DFT results

wolframite-type manganese molybdate / derived from a Pourbaix diagram (r²SCAN+U, with tabulated energies of ions and oxides) / worst-case Pourbaix instability ΔG_pbx normalised per manganese atom (pH = 0, E = 1.23 to 1.8 V): 2.33 eV
monoclinic BiMnTeO6 [C2/c] / derived from a Pourbaix diagram (r²SCAN+U, with tabulated energies of ions and oxides) / worst-case Pourbaix instability ΔG_pbx normalised per manganese atom (pH = 0, E = 1.23 to 1.8 V): 1.25 eV